When the Ti-Ni-Pt-Ga compound TiNiPtGa (space group I-4m2) is calculated with DFT-r2SCAN, the absorption of a small sphere in water (400 to 700 nm) is 11 μm²/μm³ and the absorption of a small sphere in water (700 to 1350 nm) is 3.4 μm²/μm³. When P63/mmc Ti2AlC(0001) on P-6m2 WN(0001) is calculated with r2SCAN+rVV10, the work of separation is 6.17 J/m², the shortest distance across is 1.97 Å and the contact potential is -2.38 eV. When the Lu-Au compound LuAu4 (space group I4/m) is calculated with DFT-r2SCAN, the plasma energy (a) is 5.3 eV and the plasma energy (c) is 5.2 eV. We ran DFT-r2SCAN on Ti2NbSi (space group P4/mmm) and found that its plasma frequency is 4.30 eV, its rms Fermi velocity is 4.07 ×10⁵ m/s, its resistivity times mean free path is 11.4 ×10⁻¹⁶ Ω m², its lowest plasma frequency is 4.12 eV, its highest plasma frequency is 4.63 eV and its resistivity times mean free path along best axis is 10.0 ×10⁻¹⁶ Ω m². We ran r2SCAN+rVV10 on Cu2BeGeTe4 (space group I-4) (at 600 kelvin) and found that its frequency below which heat is carried in 100 nm grains (50%) is 47 cm-1 and its frequency below which heat is carried in 100 nm grains (90%) is 89 cm-1. We ran DFT-PBEsol on the Mn-Co-Al compound MnCoAl5 (space group Cmcm) and found that its shear modulus is 83 GPa and its Young's modulus is 205 GPa. We ran DFT-r2SCAN on vanadium molybdenum boride (V2MoB2) (space group P4/mbm) and found that its permittivity at 633 nm (ε1) is 7.3 and its permittivity at 633 nm (ε2) is 25. When the Pd-Cu-Ga compound Pd12CuGa3 (space group P4/mmm) is calculated with DFT-r2SCAN, the plasma frequency is 3.60 eV, the rms Fermi velocity is 2.96 ×10⁵ m/s, the resistivity times mean free path is 13.5 ×10⁻¹⁶ Ω m², the lowest plasma frequency is 3.21 eV, the highest plasma frequency is 3.78 eV and the resistivity times mean free path along best axis is 12.3 ×10⁻¹⁶ Ω m². We ran PET-MAD-S 1.6 (machine-learned potential) on Cs2CaMgAs2 (space group P-4m2) and found that its volume is 33.9 Å³/atom. We ran DFT-r2SCAN on CmIr2 (space group Fd-3m) and found that its elastic constant (C11) is 296 GPa, its elastic constant (C12) is 164 GPa and its elastic constant (C44) is 100 GPa. We ran DFT-r2SCAN on η-AuSn4 (space group Ccce) (uniaxial [100] strain of +1.6%) and found that its volume is 25.6 Å³/atom. Measurements on unstrained AuSn4 (Aea2) find a volume of 24.84 Å³/atom (diffraction). We ran DFT-r2SCAN on the Zr-Au-Cd compound ZrAuCd (space group Pnma) and found that its formation energy is -0.34 eV/atom. When hafnium titanium molybdenum selenide (HfTi3MoSe10) (space group P3m1) is calculated with DFT-HSE06, the calculated band gap is 0.00 eV. We ran r2SCAN+rVV10 on the Ho-Mn-Bi compound Ho6MnBi2 (space group P-62m) and found that its mean Bader charge (Ho) is 1.05 e, its mean Bader charge (Mn) is -2.40 e and its mean Bader charge (Bi) is -1.95 e. We ran DFT-r2SCAN on half-Heusler LuNiBi (space group F-43m) (at 300 kelvin) and found that its lattice thermal conductivity is 13 W/(m K), its isotopically pure lattice thermal conductivity is 13 W/(m K), its lattice thermal conductivity in 100 nm grains is 7.5 W/(m K), its lattice thermal diffusivity is 7.0 mm²/s, its isochoric heat capacity is 1.88 MJ/(m³ K) and its heat capacity weighted anharmonic linewidth percent of frequency is 0.79. We ran SevenNet-l3i5 (machine-learned potential) on Heusler HfPd2Sn (space group Fm-3m) and found that its elastic constant C11 is 135.5 GPa, its elastic constant C12 is 142.6 GPa and its elastic constant C44 is 52.37 GPa. When rutile stannic oxide (space group P42/mnm) (applied [001]–[110] shear of +4.5%) is calculated with AM05, the energy relative to the unstrained cell is 7.035 meV/atom and the shear stress is 4.085 GPa. We ran DFT-HSE06 on the Nb-Mn-Rh-Al compound NbMnRhAl (space group F-43m) (remark: without LO-TO splitting) and found that its highest zone-center phonon frequency is 320 cm-1. We ran r2SCAN with independent particles and HSE06's gap, at long wavelengths on potassium uranium sulfide (KUS3) (space group Pnma) and found that its long-wave birefringence by independent particles is 0.016 and its long-wave refractive index by independent particles is 2.75. When the Ag-Zn-In compound Ag4ZnIn (space group C2/m) is calculated with DFT-r2SCAN, the plasma frequency is 7.47 eV, the rms Fermi velocity is 12.9 ×10⁵ m/s, the resistivity times mean free path is 11.9 ×10⁻¹⁶ Ω m², the lowest plasma frequency is 6.88 eV, the highest plasma frequency is 8.21 eV and the resistivity times mean free path along best axis is 9.99 ×10⁻¹⁶ Ω m². When Li2FeF4 (space group C2) is calculated with r2SCAN+U, the net magnetic moment is 0.00 μB/atom. When RbCl2 (space group I4/mmm) is calculated with DFT-HSE06, the formation energy is -1.40 eV/atom. When Mo23Rh4Al3 (space group P4/mmm) is calculated with DFT-r2SCAN, the net magnetic moment is 0.00 μB/atom. We ran r2SCAN+rVV10 on CsCaTaS4 (space group P21/m) and found that its field gradient Vzz (Cs) is -5.08 ×10²¹ V/m², its field gradient's asymmetry (Cs) is 0.83, its quadrupole coupling size (Cs) is 0.421 MHz, its highest NQR line (Cs) is 0.084 MHz, its field gradient Vzz (Ca) is 1.95 ×10²¹ V/m² and its field gradient's asymmetry (Ca) is 0.53. We ran r2SCAN+rVV10 with HSE06 band edges on HgCdTe2(112) [zincblende (110)]/La4O4Se3(110) and found that its valence offset (film less substrate) is 0.52 eV and its conduction offset (film less substrate) is -1.27 eV. When rubidium lithium tin fluoride (RbLi2SnF8) (space group P-1) is calculated with r2SCAN+SOC, the magnetic anisotropy constant is 0.014 MJ/m³, the magnetic anisotropy energy is 0.0078 meV per magnetic atom and the spin magnetisation is 0.07 T. When NbFe2Ni5 (space group I4/mmm) (on the lattice of CrFe2Ni5) is calculated with DFT-r2SCAN (remark: doubtful: it relaxed to a cell whose proportions differ from the given one's by over 8%), the transverse speed of sound in a polycrystal is 2.959 km/s and the elastic Debye temperature is 439.3 K. When manganese platinum bromide (MnPtBr6) (space group R-3) is calculated with PET-OMat-S (machine-learned potential) (remark: not the ground state), the elastic constant C44 is 18.05 GPa, the Poisson's ratio (Hill average) is 0.272, the longitudinal speed of sound in a polycrystal is 2.952 km/s, the transverse speed of sound in a polycrystal is 1.651 km/s and the elastic Debye temperature is 181.4 K. We ran r2SCAN+SOC on CoNi3Rh2 (space group C2/m) and found that its spin magnetisation is 1.00 T. We ran DFT-r2SCAN on titanium nickel germanide (Ti2NiGe2) (space group C2/m) and found that its resistivity times mean free path along worst axis is 27.2 ×10⁻¹⁶ Ω m² and its spin polarisation of current is 9 %. When Sb substituting for Se in bismuth diselenide (BiSe2) (space group C2/m) (Wyckoff 4i, x = 0.39, y = 0, z = 0.93, growth conditions giving the defect its lowest formation energy) is calculated with r2SCAN+rVV10 with HSE06 band edges (remark: further charges may be stable), the formation energy with Fermi level at valence band top (charge +3) is 0.14 eV, the formation energy with Fermi level at valence band top (charge +2) is 1.11 eV, the formation energy with Fermi level at valence band top (charge +1) is 1.41 eV and the formation energy with Fermi level at valence band top (charge -1) is 2.15 eV. We ran HSE06+SOC on electrons in chalcopyrite GaAlAs2 (space group I-42d) and found that its Seebeck coefficient at 900 K (doping 1e+18 per cm³) is -670 μV/K, its Seebeck coefficient at 900 K (doping 1e+19 per cm³) is -472 μV/K, its Seebeck coefficient at 900 K (doping 1e+20 per cm³) is -282 μV/K and its Seebeck coefficient at 900 K (doping 1e+21 per cm³) is -128 μV/K.